DFT results

r2SCAN run on hexagonal Na6BeS4 (P6_3mc) finished: 50 K vibrational entropy = 21 J/(mol K), 100 K vibrational entropy = 91 J/(mol K), 200 K vibrational entropy = 224 J/(mol K), 298 K vibrational entropy = 319 J/(mol K), 600 K vibrational entropy = 502 J/(mol K), 1000 K vibrational entropy = 640 J/(mol K)
r2SCAN run on rhombohedral Ba2Ta15O32 (R-3) finished: 50 K vibrational entropy = 83 J/(mol K), 100 K vibrational entropy = 274 J/(mol K), 200 K vibrational entropy = 671 J/(mol K), 298 K vibrational entropy = 1014 J/(mol K), 600 K vibrational entropy = 1749 J/(mol K), 1000 K vibrational entropy = 2347 J/(mol K)
r2SCAN run on orthorhombic In2CrTeO8 (Cmmm) finished: 50 K vibrational entropy = 11 J/(mol K), 100 K vibrational entropy = 48 J/(mol K), 200 K vibrational entropy = 136 J/(mol K), 298 K vibrational entropy = 215 J/(mol K), 600 K vibrational entropy = 391 J/(mol K), 1000 K vibrational entropy = 536 J/(mol K)
r²SCAN+U run on CaLaCrTiO6 (Pc) finished: 50 K vibrational entropy = 9 J/(mol K), 100 K vibrational entropy = 41 J/(mol K), 200 K vibrational entropy = 120 J/(mol K), 298 K vibrational entropy = 190 J/(mol K), 600 K vibrational entropy = 342 J/(mol K), 1000 K vibrational entropy = 464 J/(mol K)
r²SCAN+rVV10 run on CdI2-type zirconium diselenide (ZrSe2) finished: 50 K vibrational entropy = 12.9 J/(mol K), 100 K vibrational entropy = 39.0 J/(mol K), 200 K vibrational entropy = 81.0 J/(mol K), 298 K vibrational entropy = 108.9 J/(mol K), 600 K vibrational entropy = 159.9 J/(mol K), 1000 K vibrational entropy = 197.7 J/(mol K)
r²SCAN+rVV10 run on tetragonal Sr2SbH (P4/nmm) finished: 50 K vibrational entropy = 20.4 J/(mol K), 100 K vibrational entropy = 56.4 J/(mol K), 200 K vibrational entropy = 103.6 J/(mol K), 298 K vibrational entropy = 134.4 J/(mol K), 600 K vibrational entropy = 195.2 J/(mol K), 1000 K vibrational entropy = 243.6 J/(mol K)
r2SCAN run on orthorhombic ZnBe2S3 (Fdd2) finished: 50 K vibrational entropy = 6.0 J/(mol K), 100 K vibrational entropy = 26.4 J/(mol K), 200 K vibrational entropy = 74.4 J/(mol K), 298 K vibrational entropy = 117.0 J/(mol K), 600 K vibrational entropy = 208.8 J/(mol K), 1000 K vibrational entropy = 282.6 J/(mol K)
r2SCAN run on KSmHP3O10 (P-1) finished: 50 K vibrational entropy = 26 J/(mol K), 100 K vibrational entropy = 82 J/(mol K), 200 K vibrational entropy = 189 J/(mol K), 298 K vibrational entropy = 278 J/(mol K), 600 K vibrational entropy = 483 J/(mol K), 1000 K vibrational entropy = 664 J/(mol K)
r2SCAN run on tetragonal Ca2MgBiN (P4/mmm) finished: 50 K vibrational entropy = 16.5 J/(mol K), 100 K vibrational entropy = 49.5 J/(mol K), 200 K vibrational entropy = 108.5 J/(mol K), 298 K vibrational entropy = 151.5 J/(mol K), 600 K vibrational entropy = 234.0 J/(mol K), 1000 K vibrational entropy = 296.5 J/(mol K)
r2SCAN run on cation-ordered orthorhombic zinc titanium nitride (ZnTiN2) finished: 50 K vibrational entropy = 3.6 J/(mol K), 100 K vibrational entropy = 16.8 J/(mol K), 200 K vibrational entropy = 46.0 J/(mol K), 298 K vibrational entropy = 71.6 J/(mol K), 600 K vibrational entropy = 130.0 J/(mol K), 1000 K vibrational entropy = 178.4 J/(mol K)
r²SCAN+rVV10 run on triclinic RuC4O4F6 (P-1) finished: 50 K vibrational entropy = 40 J/(mol K), 100 K vibrational entropy = 94 J/(mol K), 200 K vibrational entropy = 190 J/(mol K), 298 K vibrational entropy = 270 J/(mol K), 600 K vibrational entropy = 456 J/(mol K), 1000 K vibrational entropy = 622 J/(mol K)
r2SCAN run on half-Heusler TiIrAs (F-43m) finished: 50 K vibrational entropy = 6.3 J/(mol K), 100 K vibrational entropy = 24.9 J/(mol K), 200 K vibrational entropy = 61.5 J/(mol K), 298 K vibrational entropy = 87.9 J/(mol K), 600 K vibrational entropy = 137.7 J/(mol K), 1000 K vibrational entropy = 175.5 J/(mol K)
r²SCAN+rVV10 run on BaY2Te4 (Cmcm) finished: 50 K vibrational entropy = 59.5 J/(mol K), 100 K vibrational entropy = 143.5 J/(mol K), 200 K vibrational entropy = 252.0 J/(mol K), 298 K vibrational entropy = 319.2 J/(mol K), 600 K vibrational entropy = 439.6 J/(mol K), 1000 K vibrational entropy = 528.5 J/(mol K)
r2SCAN run on B6C (R-3m) finished: 50 K vibrational entropy = 0.0 J/(mol K), 100 K vibrational entropy = 2.1 J/(mol K), 200 K vibrational entropy = 16.1 J/(mol K), 298 K vibrational entropy = 38.5 J/(mol K), 600 K vibrational entropy = 113.4 J/(mol K), 1000 K vibrational entropy = 189.0 J/(mol K)
r2SCAN run on α-Zn2V2O7 (C2/c) finished: 50 K vibrational entropy = 20 J/(mol K), 100 K vibrational entropy = 65 J/(mol K), 200 K vibrational entropy = 155 J/(mol K), 298 K vibrational entropy = 229 J/(mol K), 600 K vibrational entropy = 389 J/(mol K), 1000 K vibrational entropy = 521 J/(mol K)
r2SCAN run on CaSnV2O8 (C2/m) finished: 50 K vibrational entropy = 17 J/(mol K), 100 K vibrational entropy = 59 J/(mol K), 200 K vibrational entropy = 151 J/(mol K), 298 K vibrational entropy = 230 J/(mol K), 600 K vibrational entropy = 403 J/(mol K), 1000 K vibrational entropy = 546 J/(mol K)
r2SCAN run on monoclinic aluminum tantalate (AlTaO4) (C2/m) finished: 50 K vibrational entropy = 3.6 J/(mol K), 100 K vibrational entropy = 18.0 J/(mol K), 200 K vibrational entropy = 56.4 J/(mol K), 298 K vibrational entropy = 93.6 J/(mol K), 600 K vibrational entropy = 178.2 J/(mol K), 1000 K vibrational entropy = 249.6 J/(mol K)
r²SCAN+rVV10 run on rhombohedral CsNdTe2 (R-3m) finished: 50 K vibrational entropy = 43.2 J/(mol K), 100 K vibrational entropy = 96.4 J/(mol K), 200 K vibrational entropy = 160.8 J/(mol K), 298 K vibrational entropy = 199.6 J/(mol K), 600 K vibrational entropy = 268.8 J/(mol K), 1000 K vibrational entropy = 319.6 J/(mol K)
r2SCAN run on monoclinic CuAlTeS (Cc) finished: 50 K vibrational entropy = 16.0 J/(mol K), 100 K vibrational entropy = 45.2 J/(mol K), 200 K vibrational entropy = 93.6 J/(mol K), 298 K vibrational entropy = 128.0 J/(mol K), 600 K vibrational entropy = 194.4 J/(mol K), 1000 K vibrational entropy = 244.4 J/(mol K)
r²SCAN+rVV10 run on Cs2UO2Se2 (C2/m) finished: 50 K vibrational entropy = 53.9 J/(mol K), 100 K vibrational entropy = 123.2 J/(mol K), 200 K vibrational entropy = 217.0 J/(mol K), 298 K vibrational entropy = 277.9 J/(mol K), 600 K vibrational entropy = 392.7 J/(mol K), 1000 K vibrational entropy = 480.2 J/(mol K)
r2SCAN run on C14 Laves phase MgZn2 finished: 50 K vibrational entropy = 9.3 J/(mol K), 100 K vibrational entropy = 34.2 J/(mol K), 200 K vibrational entropy = 75.6 J/(mol K), 298 K vibrational entropy = 103.2 J/(mol K), 600 K vibrational entropy = 153.9 J/(mol K), 1000 K vibrational entropy = 192.0 J/(mol K)
r²SCAN+rVV10 run on orthorhombic AgInSbSe4 (Imma) finished: 50 K vibrational entropy = 55.3 J/(mol K), 100 K vibrational entropy = 131.6 J/(mol K), 200 K vibrational entropy = 235.9 J/(mol K), 298 K vibrational entropy = 302.4 J/(mol K), 600 K vibrational entropy = 422.8 J/(mol K), 1000 K vibrational entropy = 511.0 J/(mol K)
r²SCAN+rVV10 run on Y2CdS4 thiospinel finished: 50 K vibrational entropy = 24.5 J/(mol K), 100 K vibrational entropy = 72.8 J/(mol K), 200 K vibrational entropy = 159.6 J/(mol K), 298 K vibrational entropy = 221.2 J/(mol K), 600 K vibrational entropy = 338.1 J/(mol K), 1000 K vibrational entropy = 426.3 J/(mol K)
r2SCAN run on cubic Co2GeS4 (Fd-3m) finished: 50 K vibrational entropy = 11.2 J/(mol K), 100 K vibrational entropy = 46.9 J/(mol K), 200 K vibrational entropy = 124.6 J/(mol K), 298 K vibrational entropy = 184.1 J/(mol K), 600 K vibrational entropy = 299.6 J/(mol K), 1000 K vibrational entropy = 387.1 J/(mol K)
r2SCAN run on tetragonal CaMgSe2 (P4/mmm) finished: 50 K vibrational entropy = 16.4 J/(mol K), 100 K vibrational entropy = 52.4 J/(mol K), 200 K vibrational entropy = 108.4 J/(mol K), 298 K vibrational entropy = 145.2 J/(mol K), 600 K vibrational entropy = 213.2 J/(mol K), 1000 K vibrational entropy = 263.6 J/(mol K)
r2SCAN run on orthorhombic Sr2YMnS5 (Cmc2_1) finished: 50 K vibrational entropy = 34.2 J/(mol K), 100 K vibrational entropy = 104.4 J/(mol K), 200 K vibrational entropy = 220.5 J/(mol K), 298 K vibrational entropy = 301.5 J/(mol K), 600 K vibrational entropy = 452.7 J/(mol K), 1000 K vibrational entropy = 566.1 J/(mol K)
r2SCAN run on Gd2SnS5 (Pbam) finished: 50 K vibrational entropy = 24.8 J/(mol K), 100 K vibrational entropy = 80.0 J/(mol K), 200 K vibrational entropy = 179.2 J/(mol K), 298 K vibrational entropy = 249.6 J/(mol K), 600 K vibrational entropy = 383.2 J/(mol K), 1000 K vibrational entropy = 484.0 J/(mol K)
r2SCAN run on ErZnAsO (P4/nmm) finished: 50 K vibrational entropy = 14.8 J/(mol K), 100 K vibrational entropy = 44.4 J/(mol K), 200 K vibrational entropy = 92.0 J/(mol K), 298 K vibrational entropy = 126.0 J/(mol K), 600 K vibrational entropy = 191.6 J/(mol K), 1000 K vibrational entropy = 241.6 J/(mol K)
r2SCAN run on clinoenstatite (magnesium metasilicate) (MgSiO3) finished: 50 K vibrational entropy = 1.5 J/(mol K), 100 K vibrational entropy = 10.0 J/(mol K), 200 K vibrational entropy = 37.0 J/(mol K), 298 K vibrational entropy = 65.0 J/(mol K), 600 K vibrational entropy = 131.5 J/(mol K), 1000 K vibrational entropy = 190.0 J/(mol K); vs experiment: standard entropy 67.8 J/(mol K) (clinoenstatite, 298.15 K, calorimetry)
r2SCAN run on scheelite dysprosium vanadate (DyVO4) finished: 50 K vibrational entropy = 6.6 J/(mol K), 100 K vibrational entropy = 27.6 J/(mol K), 200 K vibrational entropy = 74.4 J/(mol K), 298 K vibrational entropy = 114.0 J/(mol K), 600 K vibrational entropy = 201.6 J/(mol K), 1000 K vibrational entropy = 273.6 J/(mol K); vs experiment: DyVO4 (I41/amd): standard entropy 148.3 J/(mol K) (298.15 K, adiabatic calorimetry)
r2SCAN run on orthorhombic BaB2S3O13 (Pnma) finished: 100 K vibrational entropy = 87 J/(mol K), 200 K vibrational entropy = 196 J/(mol K), 298 K vibrational entropy = 291 J/(mol K), 600 K vibrational entropy = 526 J/(mol K), 1000 K vibrational entropy = 739 J/(mol K)
r2SCAN run on cubic Ba2InOsO6 (Fm-3m) finished: 50 K vibrational entropy = 20 J/(mol K), 100 K vibrational entropy = 73 J/(mol K), 200 K vibrational entropy = 173 J/(mol K), 298 K vibrational entropy = 250 J/(mol K), 600 K vibrational entropy = 406 J/(mol K), 1000 K vibrational entropy = 530 J/(mol K)